| compound | space group | system | lab value | functional | remark | result |
|---|---|---|---|---|---|---|
| BiPd4Sn | F-43m | - | - | DFT-r2SCAN | - | softest optical mode frequency at q = 0 (negative if unstable) -93.77 cm⁻¹ |
| Nb2MoPd | P4/mmm | - | - | DFT-PBEsol | - | formation energy -0.2 eV atom⁻¹ |
| NH3 | P213 | - | - | r2SCAN+rVV10 and r2SCAN | - | Frohlich constant for electrons 1.40; polaron binding energy E_pol (electron) 108 meV; polaron-renormalized electron effective mass 0.65 m_e; hole–LO-phonon Fröhlich coupling αh 4.31; stabilisation energy of the hole polaron 347 meV; h⁺ polaron eff. mass 14 m_e |
| CsRb2ThBr8 | P2/m | - | - | r2SCAN+rVV10 | - | formation energy -1.9 eV atom⁻¹ |
| bilayer of Mn3Te4 | - | - | - | r2SCAN+rVV10 | - | perpendicular interlayer spring constant per unit area (k⊥) 60.4 GPa/nm; shear stiffness 13.6 GPa/nm; vertical gap between the layers' outermost atomic centres 2.76 Å |
| amorphous Sn0.58Ge0.28In0.14Ox | - | - | - | r2SCAN+rVV10 | a learned potential made the glass | amorphous limit of thermal conductivity (Cahill–Pohl) at room temperature 0.92 W/(m K); Cahill-Pohl minimum thermal conductivity at high temperature 1.0 W/(m K); compressional wave velocity 4.89 km s⁻¹; transverse acoustic velocity 2.61 km s⁻¹ |
| rock-salt yttrium nitride | Fm-3m | oxygen-for-nitrogen substitution (O_N), growth conditions giving the lowest defect formation energy | - | r2SCAN with HSE06 band edges | further charges may be stable; Its formation energy is below zero at every Fermi level, so either the crystal takes up this defect in bulk, or a competing phase that would limit it isn't listed | defect formation energy at the valence band maximum (q = +1) -1.83 eV |
| Ir2Ta5V | P-4m2 | - | - | DFT-r2SCAN | - | real permittivity ε′ at 633 nm 3.3; dielectric loss factor ε″ at 633 nm wavelength 40 |
| aluminum thiophosphate | P222 | - | - | r2SCAN+rVV10 | - | phonon cutoff frequency 604 cm⁻¹; highest longitudinal-optic mode frequency at the Brillouin zone centre 604 cm⁻¹ |
| AgBa2Tl3 | Cm | - | - | DFT-r2SCAN | - | wavelength at the reflectance minimum 570 nm; reflectance R(λ_dip) 54 % |
| Au2BaF12 | P1 | - | - | r2SCAN+rVV10 | - | minimum Au–F interatomic distance 1.87 Å; minimum Ba–F interatomic distance 2.73 Å |
| cubic Sr3BiN (110) on orthorhombic BaMgF4 (010) | - | - | - | r2SCAN+rVV10 | - | interfacial work of separation 0.728 J/m2; minimum distance across the interface d_min 2.42 Å; interfacial dipole -1.11 eV |
| Li2TlIO6 | R3 | - | - | DFT-r2SCAN | - | energy above hull (E_hull) 19 meV/atom; cohesive energy per atom 3.42 eV atom⁻¹; density ρ 6.61 g/cc; formation energy with SOC -1.049 eV atom⁻¹ |
| lead metaniobate | C2/m | under biaxial strain of -3% in the (001) plane | - | DFT-PBEsol | - | softest optical mode frequency at q = 0 (negative if unstable) 59.06 cm⁻¹ |
| BaDy2CoO5 | Pnma | - | - | r2SCAN+U | - | average volume of barium atoms by Bader partitioning 22.7 Å³; average volume of dysprosium atoms by Bader partitioning 13.0 Å³; average volume of cobalt atoms by Bader partitioning 9.7 Å³; average volume of oxygen atoms by Bader partitioning 13.1 Å³ |
| CdS0.875Se0.125/InP on InP(110) | - | - | - | HSE06 with spin–orbit coupling | this method failed a lab check: barrier for electrons | CBO (second layer − the first layer) 0.212 eV |
| TlRhF4 | C2/c | - | - | DFT-r2SCAN | - | mean Bader charge on thallium atoms 0.89 e; mean Bader charge on rhodium atoms 1.70 e; mean Bader charge on fluorine atoms -0.65 e |
| Fe2Co3Ni | C2/m | - | - | DFT-PBEsol | - | bulk modulus B 224 GPa |
| CrF6PbRb | P3 | - | - | r2SCAN+U | - | valence-band hole effective mass within the ab plane 6.5 m_e |
| CN3O3Sc8 | R-3m | - | - | DFT-r2SCAN | - | minimum Sc–C interatomic distance 2.20 Å; minimum Sc–N interatomic distance 2.21 Å; minimum Sc–O interatomic distance 2.27 Å |
| CuGe12Sb3Si16 | P1 | - | - | DFT-r2SCAN | - | modulus of rigidity (G) 56 GPa; E 135 GPa |
| HgK2Se4Sn | I-42m | under biaxial strain of -3% in the (001) plane | unstrained HgK2Se4Sn (I-42m): volume = 28.27 Å³/atom (diffraction) | DFT-HSE06 | - | volume 28 Å3/atom |
| tetragonal strontium magnesium molybdate | - | - | - | DFT-r2SCAN | - | ωLO,max 768 cm⁻¹ |
| LaO3Sb | P2_1/m | - | - | r2SCAN+rVV10 | - | electric field gradient Vzz at La 19.9 ×10²¹ V/m²; electric field gradient asymmetry η at the lanthanum nucleus 0.73; modulus of the lanthanum nuclear quadrupole coupling e²Qq/h 99.2 MHz; highest zero-field quadrupole resonance frequency of the La nuclei 20.0 MHz; electric field gradient Vzz at Sb -36.2 ×10²¹ V/m²; electric field gradient asymmetry η at the antimony nucleus 0.06 |
| Al2F2GeO4 | Pnma | at a temperature of 300 K | - | DFT-r2SCAN | - | wavenumber below which vibrational modes carry 50% of the heat current 94 cm⁻¹; wavenumber below which vibrational modes carry 90% of the heat current 223 cm⁻¹ |
| AlAu4Ca2Ga3 | P-4m2 | - | - | DFT-r2SCAN | - | bulk modulus B 87 GPa |
| HfO2 | C2/m | - | HfO2 (phase not stated): static permittivity = 25 (298 K) | DFT-PBEsol | - | static εr 14 |
| Ag2Mg2Zn15 | R-3m | - | - | DFT-r2SCAN | - | ħω_p 5.64 eV; root-mean-square Fermi velocity 8.51 ×10⁵ m/s; ρλ 14.3 ×10⁻¹⁶ Ω m²; minimum plasma frequency 5.54 eV; largest intraband plasma frequency 5.82 eV; ρλ along the most favorable axis 13.6 ×10⁻¹⁶ Ω m² |
| FeMnZr2 | P4/mmm | - | - | DFT-r2SCAN | - | minimum Zr–Fe interatomic distance 2.78 Å; minimum Zr–Mn interatomic distance 2.91 Å |
| CuSn15Te16 | R3m | - | - | r2SCAN+rVV10 | - | computed electronic band gap 0.0 eV |
| amorphous B0.41Al0.4Si0.19Ox | - | - | - | r2SCAN+rVV10 | a learned potential made the glass | density ρ 2.47 g/cc |
| Rb2EuI4 | Pbam | - | - | r2SCAN+rVV10 | - | width of the fully spin-polarized energy window below the VBM 2.69 eV; energy separation between the spin-up and spin-down conduction band minima 0.26 eV |